Q: What does HSE06 hybrid DFT give for a (101) film of TiAg (about 14 Å thick, with Cu for the outermost Ag)?
A: The calculated electronic band gap is 0.00 eV.

Task: estimate the HSE06 hybrid DFT result for a random mixed crystal of SrN0.5O1.5 (I4/mmm).
Answer: calculated electronic band gap 1.08 eV

Q: What does DFT-LDA give for CdSiF6 (R-3)?
A: The calculated electronic band gap is 4.81 eV.

Q: What does HSE06 hybrid DFT give for the Ca-Pt-Zn-Al compound CaPt3ZnAl (P2/m)?
A: The calculated electronic band gap is 0.00 eV.

Q: What does HSE06 hybrid DFT give for the (100) facet of BaInGa2Ge (barium indium gallium germanide) (C2) (7.2 Å thin film)?
A: The calculated electronic band gap is 0.00 eV.

Q: What does HSE06 hybrid DFT give for TaW4ZrN6 (tantalum tungsten zirconium nitride) (P-6m2)?
A: The calculated electronic band gap is 0.00 eV.

Task: estimate the rVV10 result for In2TiH6 (C2/m).
Answer: calculated electronic band gap 0.00 eV

Task: estimate the r2SCAN meta-GGA result for spinel Al2ZnSe4.
Answer: calculated electronic band gap 2.13 eV
As measured, Al2ZnSe4 (I-4) has a band gap of 3.52 eV (13 K, optical energy gap).

Task: estimate the HSE06 hybrid DFT result for Ag3(AsF6)F6 (P-1).
Answer: calculated electronic band gap 1.57 eV

Q: What does HSE06 hybrid DFT give for Sc2FeRu5B2 (scandium iron ruthenium boride) (P4/mbm)?
A: The calculated electronic band gap is 0.00 eV.

Q: What does SOGGA give for the (100) surface of WRh3 (I4/mmm) (7.6 Å film)?
A: The calculated electronic band gap is 0.00 eV.

Task: estimate the PBEsol+DMFT result for Na2AlNiO4 (sodium aluminum nickel oxide) (P2/m) (under an applied pressure of 6 GPa) (remark: not the ground state).
Answer: calculated electronic band gap 0.00 eV

Task: estimate the HSE06 hybrid DFT result for CsAgBeF4 (cesium silver beryllium fluoride) (P21/m).
Answer: calculated electronic band gap 4.67 eV

Task: estimate the r2SCAN meta-GGA result for the La-Y-Ni-Sn compound LaYNi4Sn2 (P-6m2).
Answer: calculated electronic band gap 0.00 eV

Task: estimate the PBEsol+DMFT result for the (100) facet of La-Rh-In compound La2Rh2In (P4/mbm) (3.8 Å thin film).
Answer: calculated electronic band gap 0.00 eV

Task: estimate the HSE06 hybrid DFT result for PdCu5 (P-62m) (on the lattice of PdZn5).
Answer: calculated electronic band gap 0.00 eV